DFT results

| formula | symmetry | system | functional | remark | result | measured |
|---|---|---|---|---|---|---|
| Ca2Ag9Sn | R-3m | - | r2SCAN | - | hyperbolic spectral bandwidth Δ(ħω) 0.00 eV; average interband contribution to Im(ε) in the 800–2500 nm range 47 | - |
| AgIn2SbTe2 | #36 | - | HSE06 + SOC | - | intrinsic electrical conductivity in the c direction divided by the relaxation time at room temperature 0.0025 ×10¹⁸ per Ω m s; intrinsic electrical conductivity in the c direction divided by the relaxation time at 600 K 0.18 ×10¹⁸ per Ω m s; intrinsic electrical conductivity in the c direction divided by the relaxation time at 900 K 0.92 ×10¹⁸ per Ω m s | - |
| Na3Sc(PO4)2 | C2/m | - | r2SCAN | - | mean Bader basin volume V_Bader of Na 8.4 Å^3; mean Bader basin volume V_Bader of Sc 8.4 Å^3; mean Bader basin volume V_Bader of P 2.8 Å^3; mean Bader basin volume V_Bader of O 15.7 Å^3 | - |
| RbCrUO6 | P21/c | - | Boltzmann equation in r2SCAN+U | - | wave-like tunneling fraction of the lattice thermal conductivity at room temperature from the Boltzmann transport equation with r2SCAN+U 36.80 %; mean relative phonon linewidth at room temperature (BTE, r2SCAN+U) 3.98 % | - |
| Zr4GeTe5 | C2/m | - | r2SCAN+rVV10 | - | unscreened Drude plasma energy 2.73 eV; minimum unscreened plasma energy over polarizations 1.51 eV; lowest volume plasmon energy Ep 17.30 eV; αs (opaque sample) 57 %; visible light transmittance of a 10 nm film 39 %; hyperbolic spectral bandwidth Δ(ħω) 0.07 eV | - |
| Ba5Rh2O9 | P321 | - | r2SCAN | - | average frequency weighted by the Ba partial VDOS 98 cm^-1; average frequency weighted by the Rh partial VDOS 246 cm^-1; average frequency weighted by the O partial VDOS 344 cm^-1 | - |
| Ni3B | Cmcm | - | r2SCAN | - | mean atomic volume 9.1 Å³/atom | Ni3B (Pnma): volume 9.48 Å³/atom (293 K, diffraction) |
| Al2S4Sr | #66 | - | r2SCAN | - | electron polaron coupling constant α 2.21; polaron binding energy E_pol (electron) 79 meV; ⟨ħω_LO⟩ 35 meV | - |
| AgInS2(110) on CdSiAs2(110) | - | - | r2SCAN+rVV10 with dielectric-dependent hybrid r2SCAN band edges | not checked against measurements | valence band offset of AgInS2 with respect to CdSiAs2 -0.84 eV; conduction band offset of AgInS2 with respect to CdSiAs2 -0.62 eV | - |
| AgFeO7V2 | #2 | - | r2SCAN+U | - | highest magnetic moment on any atom 3.98 μ_B; magnetisation μ0M 0.00 T; energy of the lowest non-ferromagnetic order relative to the ferromagnetic state -4 meV per magnetic atom | - |
| Hf2ZrS2Se4 | - | sheet | PBEsol | - | E_vac − E_CBM 5.15 eV | - |
| S2Sc2Se | #71 | N incorporated on the Se sublattice, in the growth environment that most promotes this defect | r2SCAN with HSE06 band edges | further charges may be stable | midgap formation energy 2.58 eV | - |
| Bi4CaSr5 | #12 | - | r2SCAN+rVV10 | - | shear modulus μ 11.9 GPa; elastic modulus 31.2 GPa; Poisson's ratio (μ) 0.31; density ρ 5.50 g cm⁻³; bulk modulus under hydrostatic loading 24.3 GPa; universal anisotropy index (5G_V/GR + KV/KR − 6) 3.6 | - |
| Sc4GeP2 | Cmcm | - | r2SCAN | - | mean net atomic charge of Sc from Bader analysis 1.53 e; mean net atomic charge of Ge from Bader analysis -2.12 e; mean net atomic charge of P from Bader analysis -2.00 e | - |
| Al2Ga2GeSb2Te | C2 | - | PBEsol | - | mean atomic volume 27.7 Å³/atom | - |
| RhAl5 | I4/mcm | Ag substituting for Rh, 25% Ag | PBEsol+DMFT | - | largest screened d-shell local moment in the paramagnetic phase 0.031 μ_B; max. d-shell μ_inst 1.113 μ_B | - |